BaMn2P2 (I4/mmm): calculated and measured properties

Lattice constant a. Calculations give 3.776 Å with rev-vdW-DF2, 4.097 Å with PBE0, 4.163 Å with PBE+U, 3.753 Å with AM05, 3.737 Å with DFT (LDA), 4.059 Å with vdW-DF2, 4.102 Å with LAK, 4.005 Å with BEEF-vdW, 4.1 Å with hybrid DFT (HSE06), 3.769 Å with vdW-DF3-opt2, 4.036 Å with DFT (r2SCAN), 3.75 Å with DFT (PBEsol), 4.01 Å with r2SCAN+D3 and 4.122 Å with r2SCAN0. Measurements give 4.037 Å.

Volume. Calculations give 19.91 Å³/atom with optB88-vdW, 21.3 Å³/atom with DFT (r2SCAN), 21.29 Å³/atom with HSEsol, 18.85 Å³/atom with rVV10, 18.54 Å³/atom with DFT (PBE), 17.74 Å³/atom with DFT (PBEsol), 17.72 Å³/atom with AM05, 18.18 Å³/atom with rev-vdW-DF2, 21.64 Å³/atom with r2SCAN, at 300 K with vibrations, 22.16 Å³/atom with hybrid DFT (HSE06), 21.54 Å³/atom with BLYP, 17.25 Å³/atom with DFT (LDA), 21.02 Å³/atom with r2SCAN+D4 and 22.14 Å³/atom with PBE0. Experiment gives 21.29 Å³/atom (diffraction).

Lattice constant c. Calculations give 13.45 Å with B3LYP, 12.97 Å with r2SCAN+D3, 13.21 Å with BLYP, 12.81 Å with revTPSS, 12.36 Å with DFT (LDA), 13.19 Å with PBE0, 13 Å with revPBE, 13.01 Å with r2SCAN+D4, 12.84 Å with DFT (PBE), 13.19 Å with hybrid DFT (HSE06), 13.28 Å with r2SCAN0, 12.61 Å with DFT (PBEsol), 13.07 Å with DFT (r2SCAN) and 12.95 Å with rVV10. Measurements give 13.061 Å.

Heat capacity at 300 K. Calculations give 117.5 J/(K mol BaMn2P2) with r2SCAN, quasi-harmonic to first order, at constant pressure, with the electrons' part, if any. Experiment gives 122.7 J/(mol K) (heat capacity, ThCr2Si2-type tetragonal, single crystal, 291 K, heat capacity).

Debye temperature. Calculations give 371 K with rev-vdW-DF2, 334 K with optB88-vdW, 340 K with HSE06+D3, 330 K with DFT (PBE), 329 K with r2SCAN+D4, 381 K with revPBE+D3, 281 K with B3LYP, 368 K with DFT (LDA), 313 K with PBE0, 327 K with HSEsol, 310 K with hybrid DFT (HSE06), 324 K with DFT (r2SCAN), 378 K with DFT (PBEsol) and 294 K with vdW-DF2. Measurements give 348 K (ThCr2Si2-type tetragonal, single crystal, calorimetric, low-temperature heat capacity).